DFT results

We ran r²SCAN+rVV10 on BiCrIn$_2$S$_6$ (space group P2$_1$/m) and found that its magnitude of m$_s$(Cr) with SOC is 2.66 Bohr magnetons. We ran r2SCAN on K2ScTe3O12 (space group R-3m) and found that its average Bader charge of K is 0.92 e, its average Bader charge of Sc is 2.16 e, its average Bader charge of Te is 3.51 e and its average Bader charge of O is -1.21 e. We ran r2SCAN on CuO$_6$SnTe (space group C2/c) and found that its slope of E$_g$ versus pressure is -44.8 meV/GPa, its computed band-gap deformation potential dE_g/d ln V is 3.70 eV, its computed change in the smallest direct energy gap per unit volumetric strain is 3.91 eV, its d ln M/d ln V is -0.07 and its B is 82.5 GPa. We ran r2SCAN on B1 zirconium carbide and found that its mean density of states in a window of roughly ±0.4 eV centred on E$_F$ is 0.144 states/eV per atom, its arithmetic mean of the Voigt and Reuss shear moduli is 173.2 GPa, its Hill Young's modulus E$_H$ is 415.5 GPa, its elastic stiffness c11 is 476.2 GPa, its elastic stiffness c12 is 107.9 GPa and its elastic stiffness c44 is 166.2 GPa. As measured, ZrC (Fm-3m) has a shear modulus of 170 GPa (cubic, polycrystal, 293 K), a Young's modulus of 406.7 GPa (cubic, ceramic, ASTM E1876 dynamic Young's modulus measurement), a C11 of 472 GPa (cubic, single crystal, 298 K), a C12 of 100 GPa (rock salt (B1)) and a C44 of 160 GPa (rock salt (B1)). When Nb on Ti's site in TiSn2O4 (space group P42/mbc) is calculated with r²SCAN with HSE06 band edges, the free-to-bound emission linewidth at 300 K (hole capture in charge state 0) is 0.57 eV. We ran HSE06 on the (331) surface of AsAuBaSr (space group F-43m) (terminated by a half layer of Au, with Ba beneath, from the bulk band edges) and found that its surface ionization energy is 3.15 eV. We ran HSE06 on Sb on Si's site next to interstitial C in diamond cubic Si (space group Fd-3m) and found that its net spin moment at charge +2 is 1 Bohr magnetons, its net spin moment at charge +1 is 0 Bohr magnetons, its net spin moment at charge 0 is 1 Bohr magnetons and its net spin moment at charge -1 is 0 Bohr magnetons. We ran HSE06 on A15 V3Pt (space group Pm-3n) (+0.8% biaxial strain in the (001) plane) and found that its mean density of states in a window of roughly ±0.2 eV centred on E$_F$ is 0.933 states/eV per atom, its ΔE vs. the undeformed cell is 2.784 meV/atom and its average in-plane stress (σ$_{xx}$ + σ$_{yy}$)/2 (tensile > 0) is 4.170 GPa. When GeY (space group Pnma) is calculated with r2SCAN, the L* value is 72, the a* is -2, the b* (CIELAB color) is -3 and the C* value in CIELAB color space is 3. When Br$_6$MnRb$_4$ (space group R-3c) is calculated with r²SCAN+U+rVV10, the electron effective mass for density of states calculations is 0.38 m_0, the effective conduction band density of states (300 K) is 5.8e+18 per cm³, the separation between the lowest conduction band and the next one of the same spin is 0.33 eV, the hole effective mass m$_h$* is 5.1 m_0, the m*$_{DOS}$,h is 7.7 m_0 and the 300 K effective density of valence-band states N$_V$ is 5.4e+20 per cm³. When B$_2$Ba$_2$CaO$_6$ (space group C2/m) is calculated with r2SCAN, the u$_{rms}$(Ba) along a at 298 K is 0.077 Å, the √⟨u_b²⟩ of Ba at 298 K is 0.085 Å, the root mean square atomic displacement (Ba, ∥ c, 298 K) is 0.106 Å, the u$_{rms}$(Ca) along a at 298 K is 0.077 Å, the √⟨u_b²⟩ of Ca at 298 K is 0.075 Å and the root mean square atomic displacement (Ca, ∥ c, 298 K) is 0.085 Å. When alpha-niobium oxyphosphate is calculated with r2SCAN, the average volume of niobium atoms by Bader partitioning is 9.3 Å3, the average volume of phosphorus atoms by Bader partitioning is 2.6 Å3 and the average volume of oxygen atoms by Bader partitioning is 14.5 Å3. We ran r2SCAN on O$_{12}$PaY$_6$ (space group R-3) and found that its Y 4d orbital occupancy per atom is 1.2, its mean energy of the filled yttrium 4d states measured from the Fermi level is -2.19 eV, its Pa 6d orbital occupancy per atom is 1.6, its mean energy of the filled protactinium 6d states measured from the Fermi level is -3.03 eV, its Pa 5f orbital occupancy per atom is 1.5 and its mean energy of the filled protactinium 5f states measured from the Fermi level is -1.58 eV. When C in an interstitial position in amorphous Hf$_{18.18}$N$_{18.18}$O$_{45.45}$Si$_{18.18}$ is calculated with HSE06 (remark: this method failed its lab check in oxides; a learned potential made the glass), the site-to-site standard deviation of the ε(+3/+2) transition level relative to the valence band maximum is 0.35 eV, the site-to-site standard deviation of the ε(+2/+1) transition level relative to the valence band maximum is 0.57 eV, the site-to-site standard deviation of the ε(+1/0) transition level relative to the valence band maximum is 0.44 eV, the site-to-site standard deviation of the ε(0/-1) transition level relative to the valence band maximum is 0.48 eV, the site-to-site standard deviation of the ε(-1/-2) transition level relative to the valence band maximum is 0.59 eV and the site-to-site standard deviation of the ε(+2/0) transition level relative to the valence band maximum is 0.37 eV. We ran rigid-ion Morse (force field) on TiO2 (space group P63/mmc) and found that its cell volume per atom is 23.3 Å3/atom. In the lab, TiO2 (P42/mnm) shows a volume of 10.38 Å³/atom (diffraction). When V vacancy in Cu6NbVTe8 (space group P-42m) (in the growth that favours it most) is calculated with r²SCAN+rVV10 with HSE06 band edges (remark: further charges may be stable), the defect formation energy with E$_F$ halfway between the VBM and CBM is 1.63 eV. When LaRhTe (space group F-43m) is calculated with r²SCAN+rVV10 and r²SCAN, the centre wavenumber of the strongest Raman band is 89 1/cm, the percent area of the most intense Raman band is 97, the absolute Raman scattering efficiency of the strongest line is 42000 ×10⁻⁹ per cm per sr, the total Raman scattering efficiency is 43000 ×10⁻⁹ per cm per sr and the average electronic dielectric constant is 14.86. We ran r2SCAN on CuNi$_3$Zn$_2$ (space group P4/mmm) and found that its cell volume per atom is 11.3 Å3/atom. We ran r²SCAN+rVV10 on MnPt2Se6 (space group P-31m) (temperature: 300) (remark: without scattering by electrons or spins) and found that its lattice thermal conductivity along the most conductive direction at 300 K (BTE, r2SCAN) is 19.65 W/m-K, its mean κ$_{lat}$ at 300 K with no phonon–isotope scattering (r2SCAN phonon BTE) is 14.16 W/m-K, its κ$_{ph}$,a (300 K, r2SCAN BTE) is 19.65 W/m-K, its b-axis lattice thermal conductivity at 300 K from the Boltzmann transport equation with r2SCAN is 19.65 W/m-K and its c-axis phonon thermal conductivity κ$_{ph}$ at T = 300 K (Boltzmann transport equation, r²SCAN meta-GGA) is 2.17 W/m-K. We ran r2SCAN on LaRh2 on c-BN(110) and found that its interface energy per unit area is 3.37 J/m^2. When Br$_6$Cs$_2$FeLi (space group Fm-3m) is calculated with HSE06, the largest magnitude of the magnetisation integrated over one Fe-centred atomic sphere is 4.08 Bohr magnetons. When CMoS (space group Cmc2$_1$) is calculated with PET-OMat-S (machine-learned potential), the enthalpy of formation is 0.33 eV per atom. When C-type lutetium oxide is calculated with r2SCAN, the cell volume per atom is 14.1 Å3/atom. In the lab, it shows a volume of 14.04 Å³/atom (diffraction). We ran r²SCAN+rVV10 on BeHg$_2$Te$_3$ (space group Cmc2$_1$) and found that its electron effective mass for density of states calculations is 0.081 m_0, its effective conduction band density of states (300 K) is 5.8e+17 per cm³, its energy separation to the next conduction band is 0.18 eV, its hole effective mass m$_h$* is 0.46 m_0, its m*$_{DOS}$,h is 0.57 m_0 and its 300 K effective density of valence-band states N$_V$ is 1.1e+19 per cm³. We ran r2SCAN on Mg4HfPt15 (space group P4/mmm) and found that its Hf-site field-gradient asymmetry parameter is 0.00. When Cl$_5$In$_2$LiV (space group Cmc2$_1$) is calculated with r²SCAN+U+rVV10, the energy above the convex hull is 41 meV/atom and the crystal density is 3.46 g/cm3. When a neutral Mg vacancy in normal spinel magnesium orthostannate (μ_Mg at the Mg-rich limit) is calculated with r2SCAN, the formation energy before relaxation is 10.75 eV and the total magnetic moment change ΔM is 2 Bohr magnetons. When MoTa$_5$ (space group P4/mmm) is calculated with EAM (force field), the lowest optical-branch frequency at the BZ center (negative for an imaginary mode) is 70.39 1/cm. We ran r2SCAN on Al3In on amorphous Al2O3 (remark: a learned potential made the glass) and found that its vacuum work function of the separated metal slab is 4.096 eV and its rigid work of separation is 1.452 J/m^2. When Ni$_2$O$_5$Tl$_2$ (space group P4/mmm) is calculated with r²SCAN+U, the ε″ (interband, 3 eV) is 3.4 and the ε″ (interband, 5 eV) is 4.4. When Al$_3$As$_7$Ga$_3$In (space group R3m) is calculated with PBEsol, the cell volume per atom is 23.5 Å3/atom. We ran r2SCAN on Ba$_3$O$_7$Sr$_4$ (space group Immm) and found that its rms vibrational amplitude of barium along a single axis at T = 298 K is 0.086 Å, its rms vibrational amplitude of strontium along a single axis at T = 298 K is 0.089 Å and its rms vibrational amplitude of oxygen along a single axis at T = 298 K is 0.105 Å.